## titanium tantalum gallium carbide TiTaGaC [P-6m2, No. 187]
DFT (r2SCAN) results
B$_{0}$: 183 GPa

## barium lanthanum aluminum telluride Ba$_{2}$LaAlTe$_{5}$ [Cmc2$_{1}$, No. 36], at 300 K
r2SCAN+rVV10 results
median speed of heat-carrying phonons along the lowest-κ direction: 1.0 km s⁻¹
median lifetime of heat-carrying phonons along the direction of lowest thermal conductivity: 23 ps

## Y$_{2}$CoAl$_{3}$ intermetallic [P6$_{3}$/mmc, No. 194]
DFT (r2SCAN) results
partial DOS of Y 4d states at E$_{F}$ per eV and Y atom: 0.71
partial DOS of Co 3d states at E$_{F}$ per eV and Co atom: 0.58
partial DOS of Al 3p states at E$_{F}$ per eV and Al atom: 0.20

## zirconium indium aluminum nitride Zr$_{4}$InAlN$_{2}$ [P-6m2, No. 187]
DFT (r2SCAN) results
avg. Bader charge (Zr): 1.47 e
avg. Bader charge (In): -0.96 e
avg. Bader charge (Al): -0.97 e
avg. Bader charge (N): -1.96 e

## CoGa$_{3}$ intermetallic [P4$_{2}$/mnm, No. 136]
DFT (PBEsol) results
ΔE$_{f}$: -0.31 eV per atom
experiment: formation enthalpy -118 kJ/mol (by high-temperature direct synthesis calorimetry)

## strontium indium aluminum telluride SrInAlTe$_{4}$ [P4/nbm, No. 125], at 600 K
r2SCAN+rVV10 results
phonon frequency at 50% of cumulative κ$_{lat}$ (grain size 100 nm): 36 1/cm
phonon frequency at 90% of cumulative κ$_{lat}$ (grain size 100 nm): 78 1/cm

## ZrLi$_{2}$Se$_{2}$S [Immm, No. 71]
r2SCAN shifted to the HSE06 gap results
real part of the refractive index for E ∥ a at 589 nm: 3.88
real part of the refractive index for E ∥ b at 589 nm: 3.33
refractive index n$_{c}$ at 589 nm: 3.11

## SrMg$_{5}$In$_{2}$ intermetallic [Immm, No. 71]
DFT (r2SCAN) results
reflectivity at 450 nm: 70 %
reflectivity at 550 nm: 68 %
reflectivity at 633 nm: 67 %
reflectivity at 650 nm: 67 %

## Hf4GaPN2 [P-6m2]
DFT (r2SCAN) results
ΔE$_{f}$: -1.37 eV per atom

## C$_{2}$H$_{7}$N$_{3}$O$_{3}$ [Pna2$_{1}$, No. 33]
r2SCAN+rVV10 results
atomic volume: 8.0 Å³/atom
experiment: volume 8.51 Å³/atom (295 K, diffraction)

## Mn$_{2}$Pt$_{9}$In intermetallic [P4/mmm, No. 123]
DFT (r2SCAN) results
number of 5p electrons per indium atom in filled states: 2.1
normalized first moment of the occupied In 5p projected density of states about E$_{F}$: -4.79 eV

## yttrium scandium selenide YScSe$_{2}$ [P-3m1, No. 164], (10-10) slab, 9.9 Å film
hybrid DFT (HSE06) results
remark: doubtful: it includes the strain energy of another functional's geometry
surface energy σ: 0.77 J m⁻²

## Pu2SeF4 [R-3m]
r2SCAN+U results
avg. Bader charge (Pu): 2.22 e
avg. Bader charge (Se): -1.25 e
avg. Bader charge (F): -0.80 e

## Ir$_{2}$RhCu intermetallic [I-4m2, No. 119]
DFT (r2SCAN) results
phonon resistivity ρ$_{ph}$ perpendicular to c at T = 300 K: 9.557 uOhm cm
phonon-limited electrical resistivity ρ$_{c}$ at 300 K: 31.93 uOhm cm
electron-phonon coupling constant λ: 0.384
electron mean free path (EMFP) at 300 K: 5.972 nm

## Pb$_{2}$Cd$_{3}$Se$_{4}$O$_{12}$I$_{2}$ [P2/c, No. 13]
DFT (r2SCAN) results
elastic constant C$_{44}$: 17.2 GPa
elastic constant C$_{55}$: 11.4 GPa
elastic constant C$_{66}$: 18.0 GPa
elastic constant C$_{15}$: -5.5 GPa
elastic constant C$_{25}$: -2.3 GPa
elastic constant C$_{35}$: -8.7 GPa

## Ca4BiNSe [Cmcm]
r2SCAN+rVV10 results
G: 35.7 GPa
modulus of elasticity: 87.2 GPa
Poisson's ratio ν: 0.22
crystallographic density D$_{x}$: 4.41 g/cc
bulk modulus: 52.2 GPa
universal anisotropy index A^U: 0.30

## CaNiF6 [R-3], holes
r2SCAN+U+SOC results
remark: The holes are so heavy that they may hop rather than move in bands, which the calculation assumes
peak relaxation-time-normalized power factor at 300 K: 23 ×10¹⁰ W/(m K² s)
peak relaxation-time-normalized power factor at 600 K: 24 ×10¹⁰ W/(m K² s)
peak relaxation-time-normalized power factor at 900 K: 21 ×10¹⁰ W/(m K² s)

## barium chromium sulfide Ba$_{2}$CrS$_{3}$ [Pnma, No. 62]
r2SCAN+rVV10 results
partial DOS of Ba 5d states at E$_{F}$ per eV and Ba atom: 0.094
partial DOS of Cr 3d states at E$_{F}$ per eV and Cr atom: 1.38
partial DOS of S 3p states at E$_{F}$ per eV and S atom: 0.25

## thorium iridium silicide ThIrSi$_{3}$ [I4mm, No. 107]
DFT (r2SCAN) results
interband part of Im ε(ω) at a photon energy of 3 eV: 20
interband part of Im ε(ω) at a photon energy of 5 eV: 13

## Fe$_{2}$Si (diiron silicide) [P-3m1, No. 164], (11-20) slab
DFT (r2SCAN) results
work function Φ: 4.71 eV

## potassium copper palladium fluoride K$_{2}$Cu$_{3}$PdF$_{12}$ [C2, No. 5]
r2SCAN+U results
energy above the convex hull: 38 meV atom⁻¹
crystallographic density D$_{x}$: 3.62 g/cc

## Sc$_{2}$Mg$_{3}$Pd$_{4}$ intermetallic [P-3m1, No. 164]
DFT (r2SCAN) results
absorption cross section per unit volume of a small sphere in water from 400 to 700 nm: 27 μm²/μm³
absorption cross section per unit volume of a small sphere in water from 700 to 1350 nm: 5.6 μm²/μm³

## Sr2NiO3Cl [P4/nmm]
r2SCAN+U results
interband part of Im ε(ω) at a photon energy of 0.5 eV: 21
interband part of Im ε(ω) at a photon energy of 0.75 eV: 7.6
interband part of Im ε(ω) at a photon energy of 1 eV: 2.1
interband part of Im ε(ω) at a photon energy of 1.25 eV: 2.4
interband part of Im ε(ω) at a photon energy of 1.5 eV: 1.7
interband part of Im ε(ω) at a photon energy of 2 eV: 0.96

## Ir$_{4}$Al intermetallic [I4/m, No. 87]
DFT (r2SCAN) results
interband part of Im ε(ω) at a photon energy of 3 eV: 23
interband part of Im ε(ω) at a photon energy of 5 eV: 8.2